First-principles data

Sm3AuO6 in P-1 was studied in DFT-HSE06 (remark: 4f levels left out), where its computed smallest direct gap equals 3.49 eV, its bandgap calculated with spin–orbit coupling (SOC) equals 3.45 eV and its computed direct band gap with SOC equals 3.49 eV.
monoclinic CuMo2O7 in No. 13 was studied in DFT-r2SCAN, where its computed smallest direct gap equals 1.36 eV.
tetragonal Ga2GeTe in No. 122 was studied in DFT-HSE06, where its computed smallest direct gap equals 1.13 eV.
Within DFT-HSE06, Rb3LiPa2Te6 in C2/m is found to have a computed smallest direct gap of 2.47 eV.
trigonal NaTlOsF6 in No. 149 was studied in DFT-HSE06, where its computed smallest direct gap equals 2.29 eV.
Within DFT-HSE06, monoclinic K2(O2)F2 in No. 14 is found to have a computed smallest direct gap of 3.85 eV.
Within DFT-HSE06, K3Tm2BiSe6 in C2/m (remark: 4f levels left out) is found to have a computed smallest direct gap of 3.56 eV.
orthorhombic ScNbO3 in No. 29 was studied in DFT-r2SCAN, where its computed smallest direct gap equals 1.69 eV.
LiGd2RhO6 in P21/c was studied in DFT-HSE06, where its computed smallest direct gap equals 1.26 eV.
Within DFT-HSE06, triclinic C2H4CdN8O2 in No. 2 is found to have a computed smallest direct gap of 4.85 eV and a bandgap calculated with spin–orbit coupling (SOC) of 4.85 eV.
Within DFT-HSE06, Pb2CoPuO6 in C2/m is found to have a computed smallest direct gap of 1.95 eV.
Within DFT-HSE06, Sc2Ti2O7 in C2/m is found to have a computed smallest direct gap of 5.59 eV.
cubic GeV4S8 was studied in DFT-HSE06, where its computed smallest direct gap equals 1.04 eV. Experimentally, it has a band gap of 0.35 eV (cubic lacunar spinel, single crystal, 300 K, infrared reflectivity).
triclinic Pb2AuI7 in No. 2 was studied in DFT-HSE06, where its computed smallest direct gap equals 1.52 eV, its bandgap calculated with spin–orbit coupling (SOC) equals 1.30 eV and its computed direct band gap with SOC equals 1.44 eV.
Within r2SCAN+rVV10, monoclinic Sb2F5 in No. 15 is found to have a computed smallest direct gap of 1.55 eV.
monoclinic Rb3UCl6 in No. 14 was studied in r2SCAN+U, where its computed smallest direct gap equals 2.51 eV and its bandgap calculated with spin–orbit coupling (SOC) equals 2.25 eV.
alpha-Mg2GeO4 was studied in GW (G0W0 from r2SCAN), where its computed smallest direct gap equals 6.85 eV, its VBM quasiparticle weight Z equals 0.79, its QP renormalization factor Z_CBM equals 0.85, its bandgap calculated with spin–orbit coupling (SOC) equals 6.85 eV and its computed direct band gap with SOC equals 6.85 eV. As measured, Mg2GeO4 (spinel, Fd-3m) has an optical gap of 5.1 eV (film, spectroscopic ellipsometry).
trigonal K2Cd2Ge2O7 in No. 162 was studied in DFT-HSE06, where its computed smallest direct gap equals 3.96 eV and its bandgap calculated with spin–orbit coupling (SOC) equals 3.67 eV.
Within DFT-r2SCAN, orthorhombic AlTi2V2S8 in No. 44 is found to have a computed smallest direct gap of 0.12 eV.
Within DFT-HSE06, tetragonal Cu2CdGeS4 in No. 121 is found to have a computed smallest direct gap of 1.60 eV and a bandgap calculated with spin–orbit coupling (SOC) of 1.58 eV. In the lab, Cu2CdGeS4 (Pmn21) shows a band gap of 2.04 eV (powder, external quantum efficiency edge). In the lab, Cu2CdGeS4 (orthorhombic, Pmn21) shows a band gap of 2.05 eV.
Within an optimally tuned hybrid with spin-orbit coupling, AgCd2GaS4 in Pmn21 (on the r2SCAN structure) is found to have a computed smallest direct gap of 2.66 eV. Experiment gives it an optical gap of 2.15 eV (orthorhombic, 300 K).
Within DFT-HSE06, monoclinic RbCdVCl6 in No. 5 is found to have a computed smallest direct gap of 3.06 eV.
Cs2TaNiSe4 in C2/c was studied in r2SCAN+rVV10, where its computed smallest direct gap equals 0.66 eV and its bandgap calculated with spin–orbit coupling (SOC) equals 0.64 eV.
Within DFT-HSE06, CsRb3Au2P2 in Pm is found to have a computed smallest direct gap of 1.41 eV, a bandgap calculated with spin–orbit coupling (SOC) of 1.34 eV and a computed direct band gap with SOC of 1.34 eV.
Within DFT-HSE06, Cs2UO4 in I4/mmm is found to have a computed smallest direct gap of 3.81 eV, a bandgap calculated with spin–orbit coupling (SOC) of 3.01 eV and a computed direct band gap with SOC of 3.45 eV.
Within DFT-HSE06, tetragonal Cs2NpS2Cl2 in No. 139 is found to have a computed smallest direct gap of 1.75 eV.
C7H10FO7PS in P-1 was studied in r2SCAN+rVV10, where its computed smallest direct gap equals 4.60 eV.
rhombohedral YAgTe2 in No. 166 was studied in DFT-HSE06, where its computed smallest direct gap equals 2.05 eV, its bandgap calculated with spin–orbit coupling (SOC) equals 1.41 eV and its computed direct band gap with SOC equals 1.73 eV.
Ba4Sm2Cu2O9 in P-4n2 was studied in DFT-r2SCAN (remark: 4f levels left out), where its computed smallest direct gap equals 1.34 eV.
Within DFT-HSE06, tetragonal MgZn3Te4 in No. 121 is found to have a computed smallest direct gap of 2.46 eV. When MgZn3Te4 (alloy, F-43m) is measured, the band gap is 2.4 eV (UV-vis-NIR transmittance).
Within r2SCAN+D4, orthorhombic K3SbS4 is found to have a computed smallest direct gap of 2.71 eV.
triclinic BaTmCo4O7 in No. 1 was studied in r2SCAN+U (remark: 4f levels left out), where its computed smallest direct gap equals 0.94 eV.